With G0W0@r2SCAN, we obtain for sinhalite (MgAlBO4) (start: r²SCAN) a lowest direct r2SCAN+G0W0 bandgap of 10.04 eV and an Eg,dir − Eg (G0W0 on r2SCAN) of 0.10 eV. Calculations on LiHg(BF4)F2 in P1 (start: r²SCAN) with G0W0@r2SCAN yield a lowest direct r2SCAN+G0W0 bandgap of 9.39 eV and an Eg,dir − Eg (G0W0 on r2SCAN) of 0.25 eV. With G0W0@r2SCAN, we obtain for Y2ZnN2S in R3m a lowest direct r2SCAN+G0W0 bandgap of 2.59 eV and an Eg,dir − Eg (G0W0 on r2SCAN) of 0.65 eV. Calculations on NaLiBeF4 in P-3m1 with G0W0@r2SCAN yield a lowest direct r2SCAN+G0W0 bandgap of 12.64 eV and an Eg,dir − Eg (G0W0 on r2SCAN) of 0.06 eV. With G0W0@r2SCAN, we obtain for α-SrGeO3 a lowest direct r2SCAN+G0W0 bandgap of 6.48 eV and an Eg,dir − Eg (G0W0 on r2SCAN) of 0.06 eV. Experiment gives SrGeO3 (cubic perovskite, Pm-3m) a smallest direct gap of 3.5 eV. Calculations on CsInH4 in R3m (start: r²SCAN) with G0W0@r2SCAN yield a lowest direct r2SCAN+G0W0 bandgap of 7.40 eV and an Eg,dir − Eg (G0W0 on r2SCAN) of 0.21 eV. With G0W0@r2SCAN, we obtain for scheelite-type AgReO4 a lowest direct r2SCAN+G0W0 bandgap of 4.27 eV and an Eg,dir − Eg (G0W0 on r2SCAN) of 0.15 eV. With G0W0@r2SCAN, we obtain for Rb2Pt3S4 in Fmmm (start: r²SCAN) a lowest direct r2SCAN+G0W0 bandgap of 2.69 eV and an Eg,dir − Eg (G0W0 on r2SCAN) of 0.18 eV. Calculations on antiperovskite Rb3OBr (start: r²SCAN) with G0W0@r2SCAN yield a lowest direct r2SCAN+G0W0 bandgap of 2.37 eV and an Eg,dir − Eg (G0W0 on r2SCAN) of 0.00 eV. Calculations on NaSrSb in Pnma with G0W0@r2SCAN yield a lowest direct r2SCAN+G0W0 bandgap of 2.19 eV and an Eg,dir − Eg (G0W0 on r2SCAN) of 0.03 eV. With G0W0@r2SCAN, we obtain for Tl2Zr(BO3)2 in R-3m (start: r²SCAN) a lowest direct r2SCAN+G0W0 bandgap of 5.23 eV and an Eg,dir − Eg (G0W0 on r2SCAN) of 0.00 eV. With G0W0@r2SCAN, we obtain for Li2Sn2Te3 in R-3m (start: r²SCAN) a lowest direct r2SCAN+G0W0 bandgap of 1.18 eV and an Eg,dir − Eg (G0W0 on r2SCAN) of 0.00 eV. Calculations on cubic perovskite CsSrF3 with G0W0@r2SCAN yield a lowest direct r2SCAN+G0W0 bandgap of 10.53 eV and an Eg,dir − Eg (G0W0 on r2SCAN) of 0.03 eV.